Simulation summary

crystal  symmetry  system  measured  theory  remark  result
ErHfZnSi$_2$  C2/m  -  -  r2SCAN  4f levels left out  theoretical energy band gap 0.00 eV
BN  Fmm2  -  BN (F-43m): volume 5.91 Å³/atom (diffraction)  r2SCAN+rVV10  -  mean atomic volume 8.9 Å3/atom
Sc$_2$GeO$_5$  C2/c  -  -  r2SCAN  -  number of 2p electrons per oxygen atom in filled states 5.0; normalized first moment of the occupied O 2p projected density of states about the VBM -1.94 eV
PtGeTe  P2$_1$3  (001)-oriented surface, 9.4 Å film  -  PBEsol  -  surface ionization potential (IP) 4.78 eV
cubic AuMn3N  Pm-3m, #221  -  -  PBEsol  -  current-weighted MFP at 300 K 6.4 nm; conductivity spin polarization (σ$_{maj}$ − σ$_{min}$)/(σ$_{maj}$ + σ$_{min}$) 6 %
PaVCl$_6$  C2/m  -  -  r2SCAN+U+rVV10  -  E above hull 47 meV atom⁻¹; calculated density 3.90 g/cm^3; E$_{form}$ (SOC) -1.938 eV per atom
Rb$_2$Li$_2$P$_2$Se$_6$  C2/m  -  -  r2SCAN+rVV10  -  magnitude of C$_Q$(Li) 0.149 MHz; highest nuclear quadrupole resonance frequency of lithium 0.081 MHz; main component V$_{zz}$ of the EFG tensor at P 0.28 ×10²¹ V/m²; EFG asymmetry parameter η at the P site 0.12
CaZrTeO$_6$  P312  -  -  PET-OMat-S (machine-learned potential)  -  minimum optical phonon frequency ω$_{min}$ at the Γ point (imaginary modes negative) 85.62 cm⁻¹
BiTiSiO$_5$  P4/nmm  -  -  r2SCAN+U+rVV10  the magnetic order is undecided  net magnetization 0.12 μ_B/atom
Nb$_2$Ni$_3$Ga  Fmmm  -  -  r2SCAN  -  Nb 4d PDOS at E$_F$ (states/eV/Nb atom) 0.67; Ni 3d PDOS at E$_F$ (states/eV/Ni atom) 0.51; Ga 4s PDOS at E$_F$ (states/eV/Ga atom) 0.033; Ga 4p PDOS at E$_F$ (states/eV/Ga atom) 0.18
CrFePt2  I-4m2  -  -  r2SCAN  -  magnitude of m$_s$(Cr) with SOC 3.12 μB; magnitude of m$_s$(Fe) with SOC 3.31 μB; magnitude of m$_s$(Pt) with SOC 0.19 μB; total spin magnetic moment with spin-orbit coupling 0.25 μB per formula unit
Co3S4  Fd-3m  (100) surface, ending in Co over 2 S, from the bulk band edges  -  r2SCAN  -  surface ionization potential (IP) 5.65 eV
Hf$_2$ZrS$_5$Se  P3m1  -  -  r2SCAN+D3(BJ)  doubtful: two programs disagree under rev-vdW-DF2  theoretical energy band gap 0.82 eV
TiNbNi$_2$Zn$_2$  P$\bar{3}$m1  -1% uniaxial strain along [1-100]  -  HSE06  -  theoretical energy band gap 0.00 eV
PtPdNi$_2$  -  (11-20) film, about 8 Å thick  -  PBEsol  -  density of states within about 0.2 eV of the Fermi energy 1.635 states/eV per atom; near-E$_F$ spin polarization -66.26 %; maximum spin magnetic moment on a single atom 0.926 μB
YAu$_4$In$_3$  R$\bar{3}$m  -  -  r2SCAN  -  bandwidth of hyperbolic dispersion 0.00 eV; interband ε$_2$ averaged over 800–2500 nm 56
NaTl$_2$MnCl$_5$  Cmc2$_1$  -  -  r2SCAN+U+rVV10  -  d$_{NN}$(Mn–Cl) 2.53 Å; d$_{NN}$(Na–Cl) 2.58 Å; d$_{NN}$(Tl–Cl) 3.05 Å
Ni$_3$PtGa$_2$  Cmmm  -  -  r2SCAN  -  number of 4p electrons per gallium atom in filled states 2.4; occupied Ga 4p band centre relative to E$_F$ -4.62 eV
Sc$_6$SnAs$_2$S$_3$  C2/m  -  -  r2SCAN  -  number of 4s electrons per arsenic atom in filled states 1.6; occupied As 4s band centre relative to E$_F$ -11.53 eV; number of 4p electrons per arsenic atom in filled states 4.1; occupied As 4p band centre relative to E$_F$ -3.36 eV; number of 3p electrons per sulfur atom in filled states 4.8; occupied S 3p band centre relative to E$_F$ -5.29 eV
Cr$_3$RhP$_4$  Pm  -  -  r2SCAN  -  rigidity modulus 87.8 GPa; Young's modulus 208 GPa; Poisson's ratio ν 0.19; calculated density 5.79 g/cm^3; B 109 GPa; Ranganathan–Ostoja-Starzewski anisotropy index 0.41
Hf$_2$PtSi$_2$  P4/mbm  -  -  r2SCAN  metallic, and in good metals electrons carry most of the heat  Pugh ratio (K/G) 1.90; v$_l$ 5.05 km s⁻¹; speed of sound (transverse waves) 2.81 km s⁻¹; mean acoustic wave velocity 3.13 km s⁻¹; T$_{Debye}$ 367 K; minimum phonon thermal conductivity 0.92 W/m-K
LuNiBC  P4/nmm  -  -  r2SCAN  -  mean atoms-in-molecules (AIM) charge on Lu 1.86 e; mean atoms-in-molecules (AIM) charge on Ni -0.14 e; mean atoms-in-molecules (AIM) charge on B 0.53 e; mean atoms-in-molecules (AIM) charge on C -2.24 e
AgZn$_2$Al$_2$  R$\bar{3}$m  -  -  r2SCAN  -  heat of formation 0.00 eV per atom
MgRuP  Pnma  -  -  r2SCAN  -  mean atomic volume 14.6 Å3/atom